Calculated properties

compound & space group & system & method & remark & result & experimental value \\
\hline
BaBi & P6$_{3}$/mmc & - & DFT-PBE & - & calculated electronic band gap 0.00 eV & - \\
W2Se3S & P-6m2 & - & hybrid DFT (HSE06) & - & calculated direct gap E$_{g}$^dir 1.30 eV & - \\
CoCrI$_{4}$ & P2$_{1}$2$_{1}$2 & - & r2SCAN+U+rVV10 & - & ρ$_{calc}$ 5.31 g/cc & - \\
Ca$_{3}$MgOF$_{6}$ & Pmn2$_{1}$ & - & DFT-PBEsol & - & average volume per atom 13.3 Å3/atom & - \\
Mg$_{2}$PoTe & P3m1 & - & r2SCAN+rVV10 & - & B$_{0}$ 36 GPa; modulus of elasticity in shear 12 GPa; Young's modulus (Y) 31 GPa & - \\
Cs$_{3}$CuF$_{5}$ & C2/c & - & the learned potential PET-MAD, at its own relaxed structure and not DFT's & - & V$_{atom}$ (MLIP) 23.02 Å3/atom; E$_{f}$ (MLIP) -2.473 eV/atom; machine-learning force field (MLFF) energy above rival phases 69 meV per atom & - \\
Pt2Si & I4/mmm & -0.5% biaxial strain in the (001) plane & PET-OMAD-S (machine-learned potential) & - & lowest zone-center optical phonon frequency (negative if imaginary) 156.1 cm⁻¹ & - \\
Hf$_{3}$Tc$_{3}$ZnGe$_{2}$ & P$\bar{6}$2m & - & DFT (r2SCAN) & - & average volume per atom 16.4 Å3/atom & - \\
Li$_{4}$BN$_{2}$(N$_{3}$) & Cmmm & - & DFT (r2SCAN) & - & total magnetic moment per atom 0.00 μB per atom & - \\
BaHfP$_{2}$ & R$\bar{3}$m & - & DFT (r2SCAN) & - & average volume per atom 24.6 Å3/atom & - \\
Rb$_{6}$Po$_{2}$S & P$\bar{3}$m1 & - & DFT (r2SCAN) & - & calculated direct gap E$_{g}$^dir 1.90 eV & - \\
M-Nb2O5 & I4/mmm & - & hybrid DFT (HSE06) & - & calculated electronic band gap 2.86 eV & Nb2O5 (amorphous): band gap = 3.4 eV \\
Ca6Y2NiGe & Amm2 & - & DFT (r2SCAN) & - & enthalpy of formation -0.27 eV/atom & - \\
AlBAs$_{2}$ & P$\bar{4}$m2 & at 6 GPa & PET-OMat-S (machine-learned potential) & - & orientation-averaged phonon thermal conductivity at room temperature 89.12 W/m-K; basal-plane (⊥ c) lattice thermal conductivity at room temperature 94.86 W/m-K; lattice thermal conductivity parallel to c (300 K) 77.63 W/m-K; average lattice thermal conductivity of the isotopically pure crystal at room temperature 90.15 W/m-K & - \\
MgGeN2 & R3m & -1.5% biaxial strain in the (0001) plane & DFT-PBEsol & doubtful & shortest bond length from Ge to its first coordination sphere 1.754 Å; distance from Ge to its farthest first-shell neighbor 1.754 Å & - \\
KAgCdTe$_{2}$ & I$\bar{4}$m2 & - & hybrid DFT (HSE06) & - & calculated direct gap E$_{g}$^dir 1.73 eV & - \\
rocksalt NaBr & Fm$\bar{3}$m & +2% uniaxial strain along [001] & DFT-PBEsol & - & elastic strain energy 0.916 meV per atom; uniaxial stress (tension positive) 0.778 GPa & - \\
Mg$_{3}$CuAl$_{3}$Si$_{2}$ & P$\bar{6}$2m & - & DFT (r2SCAN) & - & electron-phonon resistivity at 300 K 19.9 μΩ cm & - \\
Li$_{2}$CrF$_{5}$ & C2/m & - & r2SCAN+U & - & calculated direct gap E$_{g}$^dir 3.86 eV & - \\
Na$_{2}$BeSi$_{3}$ & Pmma & - & r2SCAN+rVV10 & - & ρ$_{calc}$ 1.92 g/cc; energy above the lowest-energy combination of other phases 46 meV per atom; cohesion energy 3.43 eV/atom; D(E$_{F}$) 0.08 per eV per atom & - \\
NaScO$_{2}$ & Cmme & - & r2SCAN+rVV10 & - & average volume per atom 11.3 Å3/atom & NaScO2 (R-3m): volume = 11.77 Å³/atom (diffraction) \\
LiAgB2 & R3m & - & r2SCAN with the coupling to phonons & - & r2SCAN Sommerfeld coefficient 3.85 mJ/(mol K²) & - \\
LiInSe2 & Ibam & - & r2SCAN+rVV10 & - & enthalpy of formation -0.92 eV/atom & - \\
zincblende BP & F$\bar{4}$3m & -0.5% uniaxial strain along [111] & DFT (LDA) & - & average volume per atom 11.3 Å3/atom & unstrained BP (F-43m): volume = 11.77 Å³/atom (diffraction) \\
Sr$_{3}$ZrTi$_{2}$O$_{9}$ & P$\bar{3}$m1 & +0.75% biaxial strain in the (11-20) plane & rigid-ion Morse (force field) & - & elastic strain energy 1.461 meV per atom; half-trace of the in-plane stress tensor (compression negative) 2.400 GPa & - \\
δ-MoN & P6$_{3}$mc & point defect In$_{\mathrm{Mo}}$ (site 1 of 2), 1 in 16 & DFT (r2SCAN) & doubtful: the cells may differ in a second way, such as a distortion that only some of them made, so their differences needn't come from the stated change & D(E) averaged from about 0.4 eV below to about 0.4 eV above E$_{F}$ 0.358 states/eV per atom & - \\
PtGeS & Pca2$_{1}$ & - & DFT (r2SCAN) & - & enthalpy of formation -0.68 eV/atom & - \\
SrMg$_{2}$Hg & Cmcm & - & DFT (r2SCAN) & - & ρ$_{calc}$ 5.01 g/cc; energy above the lowest-energy combination of other phases 7 meV per atom; cohesion energy 1.74 eV/atom; D(E$_{F}$) 0.54 per eV per atom & - \\
tetragonal ZrOS & P4/nmm & +1% biaxial strain in the (001) plane & DFT-PBE & - & lowest zone-center optical phonon frequency (negative if imaginary) 158.0 cm⁻¹ & - \\
CoBO$_{3}$ & C2/c & - & DFT (r2SCAN) & - & ρ$_{calc}$ 5.27 g/cc; energy above the lowest-energy combination of other phases 52 meV per atom; cohesion energy 5.77 eV/atom & - \\
Pd(100)|MgO|NiO|MgO at +2% strain & - & - & r2SCAN & - & electronic work function φ 3.13 eV; ordering energy ΔE 83.5 meV; 2D stress of the film -8.90 N/m; work of separation per unit area 1.04 J/m² & - \\
BeZrN$_{2}$ & P3m1 & - & DFT (r2SCAN) & - & total magnetic moment per atom 0.00 μB per atom & - \\